Simulation summary

| Crystal | Symmetry | Case | Method | γ [mJ/(mol K²)] | experimental value |
|---|---|---|---|---|---|
| NaO3Ru | No. 166 | - | PBEsol+DMFT | 9.495 | - |
| Al2Ni | No. 140 | - | PBEsol+DMFT | 2.808 | - |
| LaCoZn3 | Pm-3m | at 15 GPa | PBEsol+DMFT | 13.960 | - |
| AgCoW2 | No. 25 | at 6 GPa | PBEsol+DMFT | 9.808 | - |
| FeMn4 | No. 87 | - | PBEsol+DMFT | 89.90 | - |
| Ge4HfTi | No. 38 | - | PBEsol+DMFT | 5.598 | - |
| TiNbMoAl5 | P4/mmm | - | PBEsol+DMFT | 11.592 | - |
| Sc2Ti6AsP3 | Amm2 | - | PBEsol+DMFT | 30.62 | - |
| Au3In5Ni3Pd | No. 156 | - | PBEsol+DMFT | 21.24 | - |
| La2CoGaSb | P4/mmm | - | PBEsol+DMFT | 6.410 | - |
| AgLa2Ni2 | No. 65 | - | PBEsol+DMFT | 11.365 | - |
| AgCuOTe(100) slab | No. 129 | 11.3 Å film | PBEsol+DMFT | 5.944 | - |
| CoMg4(001) slab | No. 15 | 3.9 Å film | PBEsol+DMFT | 12.375 | - |
| CN3NbTi3 | No. 25 | - | PBEsol+DMFT | 8.112 | - |
| Y2PdAg | P4/mmm | +2% biaxial strain in the (110) plane | PBEsol+DMFT | 8.128 | - |
| GeNbTi | No. 139 | - | PBEsol+DMFT | 4.647 | - |
| Mo4TaTi | No. 216 | - | PBEsol+DMFT | 10.350 | - |
| Fe4PtNi | Cmmm | - | PBEsol+DMFT | 101.70 | - |
| AuGaTiZn | No. 2 | - | PBEsol+DMFT | 5.840 | - |
| HfS3Se5V3 | No. 6 | - | PBEsol+DMFT | 53.22 | - |
| MnFe | Cmmm | - | PBEsol+DMFT | 14.590 | - |
| CoTe | P4/nmm | - | PBEsol+DMFT | 8.666 | - |
| orthorhombic MoO3Sr | - | +0.75% uniaxial strain along [001] | PBEsol+DMFT | 6.100 | MoO3Sr (Imma): Sommerfeld coefficient 7.9 mJ/(mol K²) (roughly, from the heat capacity, on single crystals) |
| Co2Ni3Al3 | Amm2 | at 7.5 GPa | PBEsol+DMFT | 39.368 | - |